Task: estimate the DFT-PBE result for tetragonal CsHoTe₂ in I-42d.
Answer: volume 51.9 Å³/atom

Task: estimate the r2SCAN+D3(BJ) result for cubic LiAg₃Br₄ in Pm-3m.
Answer: volume 23.1 Å³/atom

Experimentally, NbPt3 (P21/m) has a volume of 15.35 Å³/atom (diffraction).
Q: What does DFT-PBE give for alpha-NbPt₃?
A: The volume is 15.9 Å³/atom.

Experiment gives PbSb2O6 (P-31m) a volume of 14.49 Å³/atom (diffraction).
Task: estimate the PET-OMAD-S (machine-learned potential) result for PbSb2O6 in P-31m.
Answer: volume 14.7 Å³/atom

Experiment gives VTe2 (C2/m) a volume of 24.47 Å³/atom (diffraction).
Task: estimate the DFT-r2SCAN result for rhombohedral VTe₂ in R3m.
Answer: volume 27.4 Å³/atom

When Sn2(BF4)F3 (P21/c) is measured, the volume is 16.80 Å³/atom (diffraction).
Q: What does DFT-r2SCAN give for trigonal Sn₂(BF₄)F₃ in P3m1?
A: The volume is 17.5 Å³/atom.

Task: estimate the DFT-PBE result for hexagonal MgTaB₄ in P6/mmm.
Answer: volume 9.4 Å³/atom

Task: estimate the DFT-r2SCAN result for AgBiF4 in R-3m.
Answer: volume 15.6 Å³/atom

Q: What does DFT-PBE give for rhombohedral RbScTe₂ in R-3m?
A: The volume is 34.6 Å³/atom.

Q: What does DFT-r2SCAN give for hexagonal ZrSiC₂ in P6₃mc?
A: The volume is 13.3 Å³/atom.

Task: estimate the r2SCAN+rVV10 result for hexagonal K₃Pt₄Ge₂ in P-62m.
Answer: volume 25.8 Å³/atom

Task: estimate the HSE06+D3 result for As2Se2S in Cc.
Answer: volume 24.3 Å³/atom

In the lab, CuAlO2 (R-3m) shows a volume of 10.04 Å³/atom (diffraction).
Task: estimate the SevenNet-l3i5 (machine-learned potential) result for delafossite CuAlO2 in R-3m.
Answer: volume 10.2 Å³/atom

Q: What does DFT-PBE give for monoclinic KV₂O₄ in P2₁/m?
A: The volume is 13.6 Å³/atom.

Task: estimate the SevenNet-l3i5 (machine-learned potential) result for Cu3In2AlO6 in P-3m1 (+1% biaxial strain in the (10-10) plane).
Answer: volume 12.9 Å³/atom

Q: What does DFT-r2SCAN give for rhombohedral Rb₂Yb₂Pt₇ in R-3m?
A: The volume is 22.7 Å³/atom.